Computed values

At the HSE06 level, TiVRh in P2/c (at 5 GPa) shows a calculated Eg of 0.0 eV. According to SCAN, Ba4AgAuO6 in Cmcm has a calculated Eg of 2.2 eV. At the HSE06 with spin-orbit coupling level, Sb2TeS2 in R-3m shows a calculated Eg of 1.1 eV. At the LDA level, BaCaZn2Ge2 in P-3m1 shows a calculated Eg of 0.0 eV. According to HSE06, SrTa4O11 in P6_322 (uniaxially strained by +2% along [1-100]) has a calculated Eg of 5.1 eV. At the r²SCAN level, Ca5Au12Al2 in C2/m shows a calculated Eg of 0.0 eV. Experimentally, unstrained Cu (Fm-3m) has a band gap of 0 eV (a metal, no gap). According to PBEsol, Cu in Fm-3m (+2% uniaxial strain along [110]) has a calculated Eg of 0.0 eV. According to HSE06+D3, an isolated sheet of rhenium ditelluride in P-1 (number of layers: 1) has a calculated Eg of 1.5 eV. According to r2SCAN+rVV10, GeSbTe3 in P2_1/m (external pressure of 1 GPa) has a calculated Eg of 0.0 eV. At the HSE06 level, PdZnO2 in R-3m (+5.4% shear, axes [1-100] and [0001]) shows a calculated Eg of 0.0 eV. According to HSE06, Ba3Sr3As2PBr3 in Cm ((010) plane strained biaxially by +1.2%) has a calculated Eg of 2.0 eV. According to HSE06, EuSc(BO3)2 in R-3 has a calculated Eg of 3.0 eV. As measured, K2SrTa2O7 (I4/mmm) has a band gap of 3.8 eV (powder, diffuse reflectance). According to LDA, layered perovskite K2SrTa2O7 has a calculated Eg of 2.0 eV. At the r2SCAN+U+rVV10 level, Co4Mn9O26 in P3c1 shows a calculated Eg of 1.6 eV. At the OFR2 level, Nb2Os in P-3m1 (lattice parameters set to V2Os values) shows a calculated Eg of 0.0 eV. According to PBEsol, BaSrCaFeS6 in F-43m has a calculated Eg of 0.0 eV. At the HSE06 level, Cs2AgICl6 in I4/mmm shows a calculated Eg of 0.5 eV. According to HSE06, NaPb2IO6 in Fm-3m has a calculated Eg of 4.3 eV. In the lab, NaSb (P21/c) shows a band gap of 0.8 eV (monoclinic, approximate). At the HSE06, corrected for spin-orbit coupling level, NaSb in P2_1/c shows a calculated Eg of 0.9 eV. According to r²SCAN, CeZnAsN in R-3m has a calculated Eg of 0.4 eV. When Cu4O3 (I41/amd) is measured, the band gap is 1.34 eV (film, UV-visible transmission). According to PBEsol+DMFT, Cu4O3 in I41/amd (+0.75% uniaxial strain along [100]) has a calculated Eg of 1.8 eV. At the HSE06 level, Li5Mn5O12 in C2/m shows a calculated Eg of 2.2 eV. At the r²SCAN level, Y3Cu9Al2 in Immm shows a calculated Eg of 0.0 eV. According to HSE06, NaNb2PS10 in C2/c has a calculated Eg of 2.5 eV.